At the r²SCAN+rVV10 level, C18H14Cl2N2Pd (C2/c) shows a C 2p PDOS per atom integrated over occupied states of 2.8, a barycentre of the filled part of the C 2p band referenced to the valence band edge E_v of -5.06 eV, a Cl 3p PDOS per atom integrated over occupied states of 5.5 and a barycentre of the filled part of the Cl 3p band referenced to the valence band edge E_v of -1.69 eV. According to HSE06 with r²SCAN's spin-orbit shift, Mg(OH)2 on PdSe2 has a theoretical E_g(PdSe2) of 2.25 eV and a theoretical E_g(Mg(OH)2) of 4.69 eV. According to GAM, zinc-blende mercury(II) selenide has an average volume per atom of 33 Å3/atom. Measurements on HgSe (F-43m) find a volume of 28.15 Å³/atom (diffraction). At the HSE06 with spin-orbit coupling where it matters, over all directions level, CsSmCdTe3 (Cmcm, no. 63) (remark: without spin-orbit coupling) shows an electron effective mass of 0.55 mₑ. According to HSE06 hybrid DFT, MgFeGaO4 (Imma) has a theoretical VBM–CBM gap of 3.1 eV. At the r²SCAN with HSE06 band edges level, a Dy-on-Ag substitution in Ag2MgSiS4 (No. 82) (direct coordinates 0 0.5 0.25, Wyckoff symbol 2c) (remark: further charges may be stable; 4f levels left out) shows a transition level ε(2+/1+) measured from the VBM of 1.94 eV, a transition level ε(2+/1+) measured down from the CBM of 0.99 eV, a transition level ε(1+/0) measured from the VBM of 2.55 eV and a transition level ε(1+/0) measured down from the CBM of 0.38 eV. At the r2SCAN meta-GGA level, Nb14InSn (Cmmm, no. 65) shows an Im ε_inter at ħω = 0.5 eV of 93, an Im ε_inter at ħω = 0.75 eV of 58, an Im ε_inter at ħω = 1 eV of 47, an Im ε_inter at ħω = 1.25 eV of 42, an Im ε_inter at ħω = 1.5 eV of 38 and an Im ε_inter at ħω = 2 eV of 24. At the r2SCAN meta-GGA level, Y2CoGa8 (P4/mmm) shows an unscreened Drude plasma frequency ħω_p of 5.10 eV, a smallest principal Drude plasma energy ħω_p of 3.25 eV, a lowest plasmon frequency of 14.62 eV, a plasmonic quality factor −ε_1/ε_2 at 633 nm of 0.17, a percentage of solar radiation absorbed by an opaque slab of 35 % and a luminous transmittance of a 10 nm thick film of 15 %.